C<sub>22</sub>H<sub>32</sub>Na<sub>2</sub>O<sub>16</sub> in P-1, #2 | r²SCAN | r2SCAN gap without the coupling: 3.18 eV
C12H16Cl2CuN4O2 in P-1 | HSE06 | computed least direct gap: 3.36 eV
La<sub>2</sub>Ni<sub>4</sub>SnP<sub>3</sub> in P-4m2, #115 | r²SCAN | volume: 16.5 Å³/atom
Ta<sub>3</sub>Mn<sub>2</sub>Fe in P4/mmm, #123 | r²SCAN | colour CIELAB (L*): 80 | colour CIELAB (a*): -1 | colour CIELAB (b*): -1 | colour CIELAB (C*): 1
NbIrSn in F-43m, #216, paired Nb-on-Sn and Sn-on-Nb antisites, charge: 0 | r²SCAN | energy to exchange two nearby atoms: 2.62 eV
SrBi<sub>2</sub>IrO<sub>6</sub> in P2<sub>1</sub>/c, #14 | r²SCAN | mean Bader basin volume (Sr): 16.8 Å³ | mean Bader basin volume (Bi): 19.9 Å³ | mean Bader basin volume (Ir): 12.5 Å³ | mean Bader basin volume (O): 13.2 Å³
Na2TiGeS5 in Cmc2_1 | r²SCAN | distance to the next valence band: 0.00 eV
SrYAgTe2S in Cmcm, electrons | HSE06 + spin-orbit coupling | Seebeck coefficient at 900 K (doping 1e+18 per cm³): -565 μV/K | Seebeck coefficient at 900 K (doping 1e+19 per cm³): -369 μV/K | Seebeck coefficient at 900 K (doping 1e+20 per cm³): -186 μV/K | Seebeck coefficient at 900 K (doping 1e+21 per cm³): -65 μV/K
ScAgGe in P-6m2, #187 | r²SCAN | colour CIELAB (L*): 77 | colour CIELAB (a*): 0.00 | colour CIELAB (b*): 0.00 | colour CIELAB (C*): 1
NaAg<sub>2</sub>SbCl<sub>8</sub> in P-1, #2, Mössbauer hyperfine parameters of 121Sb | r2SCAN+rVV10 | isomer shift against InSb (Sb): 2.65 mm/s | quadrupole coupling (Sb): -1.09 mm/s | field gradient Vzz (Sb): 2.49 ×10²¹ V/m² | field gradient's asymmetry (Sb): 0.93
Mg<sub>2</sub>Ir<sub>3</sub>Ge<sub>2</sub> in R-3m, #166 | r²SCAN | formation energy: -0.42 eV/atom
Au<sub>2</sub>AlGaSe<sub>4</sub> in I-4, #82 | HSE06 | formation energy: -0.52 eV/atom
FeCo2Rh in Pmm2 | PBEsol (remark: not the ground state) | volume: 11.5 Å³/atom
HfCo<sub>4</sub>Ge<sub>2</sub> in P4<sub>2</sub>/mnm, #136 | r²SCAN | shear modulus: 65 GPa | Young's modulus: 172 GPa
palmierite (K<sub>2</sub>Pb(SO<sub>4</sub>)<sub>2</sub>) | r²SCAN | energy above hull: 0.0 meV/atom | cohesive energy: 4.40 eV/atom | density: 4.37 g/cm³ | formation energy with spin-orbit coupling: -1.824 eV/atom [measured: density = 4.36 g/cm³ (trigonal, powder, calculated from lattice parameters, X-ray)]
W in Pm-3n, -1.2% biaxial strain in the (110) plane | rMS-RPBEl | computed band gap: 0.00 eV [measured: unstrained W (β, Pm-3n): band gap = 0 eV (a metal, no gap)]
Zr<sub>2</sub>WSi<sub>2</sub>(201) surface in P4/mbm, #127 | BEEF-vdW, on RPBE's structures | adsorption energy of H by BEEF-vdW: -1.13 eV
gupeiite (Fe<sub>3</sub>Si) | r2SCAN0 | Debye temperature: 517 K [measured: Debye temperature = 501 K (from elastic constants at 0 K)]
KBi2CuS4 in Cmc21, (130) surface, ending in Cu over K | r²SCAN | tensile surface stress averaged over directions: 0.1 N/m
Ta<sub>2</sub>GaC in R-3m, #166 | TM | computed band gap: 0.00 eV
Pt<sub>5</sub>Sn<sub>2</sub> in P4/mmm, #123 | PET-OMat-S (machine-learned potential) | formation energy: -0.36 eV/atom
MnInCl2F in P4/mmm | HSE06 | sizes of the largest moments within atomic spheres (Mn): 4.11 μB
BaCu2Si2O7 in Pnma | r2SCAN shifted to the HSE06 gap | onset of direct absorption at 1 per μm: 4.24 eV | computed onset above band gap: 0.00 eV | onset of direct absorption at 10 per μm: 4.27 eV | direct absorption at 589 nm: 0.00 per μm | efficiency of an ideal solar cell 0.5 μm thick by direct absorption: 0.0 %
CaPbO3 in Pnma, (001) surface | r²SCAN | surface energy: 1.15 J/m2
CoSi<sub>2</sub>(001)//Si<sub>0.5</sub>Ge<sub>0.5</sub>(001) interface, Te on Ge/Si site, 1.62×10¹⁴ cm⁻² | r²SCAN (remark: the contact is strongly strained; a lone dopant may differ; an idealized interface; this method failed its lab check) | segregation energy (from the interior of Si0.5Ge0.5): -1.13 eV | segregation energy (from the interior of CoSi2): -0.94 eV
PdIn5 in P4/mmm, +1.5% uniaxial strain along [110] | WC | density of states within about 0.2 eV of the Fermi level: 0.380 states/eV per atom
Ga<sub>2</sub>SnO<sub>4</sub> in Ama2, #40 | r²SCAN | electrons per atom (filled shells, Sn 5p): 1.1 | band centre from the valence band top (filled shells, Sn 5p): -2.56 eV | electrons per atom (filled shells, O 2p): 5.0 | band centre from the valence band top (filled shells, O 2p): -3.20 eV
V3Ni2 in I4/mmm, +2% uniaxial strain along [001], other dimensions held | r²SCAN | lowest optical phonon at the zone centre (negative if imaginary): 111.9 cm⁻¹
Na3YCl6 in R-3 | HSE06+BSE | binding energy of the lowest direct exciton: 2.062 eV | energy of the lowest bright exciton: 5.204 eV | refractive index at 589 nm with excitons: 1.784
TaVSb<sub>4</sub> in Cm, #8 | r²SCAN | mean Bader basin volume (Ta): 16.3 Å³ | mean Bader basin volume (V): 11.9 Å³ | mean Bader basin volume (Sb): 25.7 Å³
Sc8Cu2Ga in C2/m | r²SCAN | mean Bader basin volume (Sc): 17.5 Å³ | mean Bader basin volume (Cu): 25.2 Å³ | mean Bader basin volume (Ga): 32.4 Å³
SrRuZnP in P4/nmm, #129 | r²SCAN | field gradient Vzz (Sr): -6.89 ×10²¹ V/m² | field gradient's asymmetry (Sr): 0.00 | quadrupole coupling size (Sr): 50.8 MHz | highest NQR line (Sr): 8.47 MHz | field gradient Vzz (Ru): 6.48 ×10²¹ V/m² | field gradient's asymmetry (Ru): 0.00